Simulation summary

tetragonal Pb2RuNbO6 (P4/mcc, #124) | GGA-PBEsol | largest local spin magnetic moment μ_spin: 0.584 μ_B
monoclinic VCuI2F (P2/m, #10) | GGA-PBEsol | largest local spin magnetic moment μ_spin: 1.909 μ_B
monoclinic MnSSe (P2/m, #10) | HSE | largest local spin magnetic moment μ_spin: 3.547 μ_B
cubic V3Co (Pm-3n, #223), in the unit cell of V3Ir | LDA (VWN) | largest local spin magnetic moment μ_spin: 0.000 μ_B
hexagonal ZrVS4 (P-6m2, #187), ε_biax = +1% in the (0001) plane | HSE03 | largest local spin magnetic moment μ_spin: 1.222 μ_B
hexagonal Mo3ReS4Se4 (P-6m2, #187), ε_biax = +1% in the (0001) plane | PBE+D3(BJ) (remark: doubtful) | largest local spin magnetic moment μ_spin: 0.350 μ_B
Dy2O2Te (I4/mmm) | GGA-PBE (remark: doubtful: the run may have ended in a false, metastable or unconverged electronic or spin state) | largest local spin magnetic moment μ_spin: 4.737 μ_B
trigonal YGdO3 (P3m1, #156), +2% [1-100] uniaxial strain | GGA-PBEsol | largest local spin magnetic moment μ_spin: 6.774 μ_B | ΔE vs. the undeformed cell: 1.349 meV per atom | uniaxial stress (+ tensile, − compressive): 1.460 GPa
CrAsBr (R3m) | GGA-PBE | largest local spin magnetic moment μ_spin: 2.506 μ_B
orthorhombic CrNbO4 (Cmmm, #65), ferromagnetically ordered | PBEsol+U | largest local spin magnetic moment μ_spin: 2.948 μ_B
rhombohedral PbFe2TiO6 (R3, #146) | AM05 | largest local spin magnetic moment μ_spin: 3.458 μ_B
tetragonal MgMnTe2 (P-4m2, #115), ε = +2.4% along [001], all other strain components zero | r²SCAN | largest local spin magnetic moment μ_spin: 4.393 μ_B
SrMn4O8 (R-3m) | PBE+U | largest local spin magnetic moment μ_spin: 4.470 μ_B
TaVSe5 (I4mm) | GGA-PBEsol (remark: doubtful) | largest local spin magnetic moment μ_spin: 0.162 μ_B
monoclinic Cr2F5 (C2/c, #15) | r²SCAN | largest local spin magnetic moment μ_spin: 3.701 μ_B; vs experiment: ordered moment = 3.59 μB (for Cr, the larger of two sites', assigned to Cr²⁺, at 2 K, by neutron diffraction, on a powder)
PbVO3 (P4mm), spins ferromagnetic | HSE | largest local spin magnetic moment μ_spin: 1.003 μ_B
rhombohedral KCrSe2 (R-3m, #166) | LDA | largest local spin magnetic moment μ_spin: 2.916 μ_B
monoclinic Sr3CoTa2O9 (C2, #5) | r²SCAN | largest local spin magnetic moment μ_spin: 2.690 μ_B
perovskite YCrO3, ε_biax = -0.5% in the (001) plane | GGA-PBE (remark: not the ground state) | largest local spin magnetic moment μ_spin: 2.756 μ_B | ΔE vs. the undeformed cell: 0.640 meV per atom | average of the two in-plane principal stresses (tension taken as positive): -1.604 GPa; vs experiment: unstrained YCrO3 (Pnma): ordered moment = 2.96 μB (for Cr, 4.2 K)
VTeSe, nanosheet, double layer, 180° relative rotation, Se facing a hollow of the other layer | PBE+D3(BJ) | largest local spin magnetic moment μ_spin: 0.907 μ_B | interlayer binding energy E_b of the two sheets: 0.593 J/m²
H2NiO2 (P-3m1), +0.75% biaxial strain in the (0001) plane | LDA+U | largest local spin magnetic moment μ_spin: 1.673 μ_B | ΔE vs. the undeformed cell: 0.539 meV per atom | average of the two in-plane principal stresses (tension taken as positive): 2.007 GPa; vs experiment: unstrained H2NiO2 (beta, brucite type, P-3m1): ordered moment = 2 μB (powder, for Ni, neutron diffraction)
monoclinic Ag2Ti8CrO19 (C2/m, #12) | r²SCAN | largest local spin magnetic moment μ_spin: 2.430 μ_B
rhombohedral NiO (R-3m, #166), -3% biaxial strain in the (0001) plane | revPBE | largest local spin magnetic moment μ_spin: 1.337 μ_B; vs experiment: unstrained NiO (rhombohedral, R-3m): ordered moment = 2 μB (for Ni, neutron diffraction)
cubic Pt2MnGa (Fm-3m, #225), in the unit cell of Co2MnGa | GGA-PBEsol | largest local spin magnetic moment μ_spin: 3.137 μ_B
monoclinic KCrSn3O8 (Cm, #8) | PBE+U | largest local spin magnetic moment μ_spin: 2.960 μ_B
TiCu (P4/mmm), on the lattice of TiAl | PW91 (remark: doubtful) | largest local spin magnetic moment μ_spin: 0.000 μ_B
rhombohedral Ag5CrF8 (R-3m, #166) | r²SCAN | largest local spin magnetic moment μ_spin: 2.880 μ_B
VWSe4, nanosheet | LDA (remark: doubtful: the smearing may have much effect on the result) | largest local spin magnetic moment μ_spin: 0.000 μ_B
orthorhombic NaLiFe2F6 (Amm2, #38), -2% [001] uniaxial strain | GGA-PBEsol | largest local spin magnetic moment μ_spin: 3.418 μ_B | ΔE vs. the undeformed cell: 1.019 meV per atom | uniaxial stress (+ tensile, − compressive): -1.502 GPa
cubic MnGa4 (Im-3m, #229) | LDA | largest local spin magnetic moment μ_spin: 1.155 μ_B; vs experiment: ordered moment = 0.8 μB (for Mn, at 1.5 K, by neutron powder diffraction, on a polycrystal)
tetragonal K2CuCl4 (P4/mmm, #123), in the unit cell of K2PdCl4 | r²SCAN | largest local spin magnetic moment μ_spin: 0.556 μ_B
monoclinic TiHf2TaO8 (P2, #3) | RPBE | largest local spin magnetic moment μ_spin: 0.678 μ_B